Computed values

Calculations on ordered Mg₀.₇₅Zn₀.₂₅O [Pm3̄m, no. 221] with a calculation of effective masses (r2SCAN on HSE06's structure, without spin-orbit coupling) yield a mean hole mass in r2SCAN of 0.92 mₑ, a density-of-states mass of the electrons of 0.30 mₑ, an electron mass in the lightest direction of 0.31 mₑ, an electron mass in the heaviest direction of 0.31 mₑ, an electrons' distance to the next band at their edge of 3.96 eV and a density-of-states mass of the holes of 6.54 mₑ.

With a calculation of effective masses (r2SCAN on HSE06's structure, without spin-orbit coupling), we obtain for RbH [P6₃/mmc, no. 194] a mean hole mass in r2SCAN of 1.28 mₑ, a density-of-states mass of the electrons of 0.49 mₑ, an electron mass in the lightest direction of 0.35 mₑ, an electron mass in the heaviest direction of 0.60 mₑ, an electrons' distance to the next band at their edge of 3.33 eV and a density-of-states mass of the holes of 2.23 mₑ.

With a calculation of effective masses (r2SCAN on HSE06's structure, without spin-orbit coupling), we obtain for tetragonal double perovskite Sr₂ZnWO₆ a mean hole mass in r2SCAN of 1.11 mₑ, a density-of-states mass of the electrons of 3.77 mₑ, an electron mass in the lightest direction of 1.40 mₑ, an electron mass in the heaviest direction of 2.57 mₑ, an electrons' distance to the next band at their edge of 0.64 eV and a density-of-states mass of the holes of 6.45 mₑ.

Calculations on Tl₄WO₅ [I4, no. 79] with a calculation of effective masses (r2SCAN on HSE06's structure, without spin-orbit coupling) yield a mean hole mass in r2SCAN of 1.23 mₑ, a density-of-states mass of the electrons of 0.45 mₑ, an electron mass in the lightest direction of 0.41 mₑ, an electron mass in the heaviest direction of 0.59 mₑ, an electrons' distance to the next band at their edge of 0.44 eV and a density-of-states mass of the holes of 2.50 mₑ.

Calculations on KLiZn₃O₄ [Cm, no. 8] with a calculation of effective masses (r2SCAN on HSE06's structure, without spin-orbit coupling) yield a mean hole mass in r2SCAN of 2.05 mₑ, a density-of-states mass of the electrons of 0.33 mₑ, an electron mass in the lightest direction of 0.31 mₑ, an electron mass in the heaviest direction of 0.38 mₑ, an electrons' distance to the next band at their edge of 4.39 eV and a density-of-states mass of the holes of 2.77 mₑ.

Calculations on Ruddlesden-Popper Ba₂SnO₄ with a calculation of effective masses (r2SCAN on HSE06's structure, without spin-orbit coupling) yield a mean hole mass in r2SCAN of 2.19 mₑ, a density-of-states mass of the electrons of 0.40 mₑ, an electron mass in the lightest direction of 0.40 mₑ, an electron mass in the heaviest direction of 0.42 mₑ, an electrons' distance to the next band at their edge of 1.29 eV and a density-of-states mass of the holes of 5.69 mₑ.

With a calculation of effective masses (r2SCAN on HSE06's structure, without spin-orbit coupling), we obtain for Li₄MgP₂ [R3m, no. 160] a mean hole mass in r2SCAN of 0.68 mₑ, a density-of-states mass of the electrons of 0.88 mₑ, an electron mass in the lightest direction of 0.39 mₑ, an electron mass in the heaviest direction of 0.41 mₑ, an electrons' distance to the next band at their edge of 1.78 eV and a density-of-states mass of the holes of 2.08 mₑ.

With a calculation of effective masses (r2SCAN on HSE06's structure, without spin-orbit coupling), we obtain for NaCl-type GaN a mean hole mass in r2SCAN of 0.63 mₑ, a density-of-states mass of the electrons of 0.54 mₑ, an electron mass in the lightest direction of 0.25 mₑ, an electron mass in the heaviest direction of 0.25 mₑ, an electrons' distance to the next band at their edge of 5.00 eV and a density-of-states mass of the holes of 5.78 mₑ. In the lab, GaN (wurtzite, P63mc) shows an electron mass of 0.2 m_e. In the lab, GaN (zincblende, wurtzite) shows a hole mass of 0.6 m_e (300 K).

With a calculation of effective masses (r2SCAN on HSE06's structure, without spin-orbit coupling), we obtain for Sr₂BiSbO₆ [P2₁/c, no. 14] a mean hole mass in r2SCAN of 1.19 mₑ, a density-of-states mass of the electrons of 0.48 mₑ, an electron mass in the lightest direction of 0.40 mₑ, an electron mass in the heaviest direction of 0.57 mₑ, an electrons' distance to the next band at their edge of 0.10 eV and a density-of-states mass of the holes of 2.51 mₑ.

Calculations on Ba2HgWO6 [I4/m] with a calculation of effective masses (r2SCAN on HSE06's structure, without spin-orbit coupling) yield a mean hole mass in r2SCAN of 0.86 mₑ, a density-of-states mass of the electrons of 0.61 mₑ, an electron mass in the lightest direction of 0.38 mₑ, an electron mass in the heaviest direction of 0.43 mₑ, an electrons' distance to the next band at their edge of 1.01 eV and a density-of-states mass of the holes of 5.06 mₑ.

With a calculation of effective masses (r2SCAN on HSE06's structure, without spin-orbit coupling), we obtain for Mg2ZnO3 [I4/mmm] a mean hole mass in r2SCAN of 0.88 mₑ, a density-of-states mass of the electrons of 0.32 mₑ, an electron mass in the lightest direction of 0.32 mₑ, an electron mass in the heaviest direction of 0.33 mₑ, an electrons' distance to the next band at their edge of 4.68 eV and a density-of-states mass of the holes of 4.20 mₑ.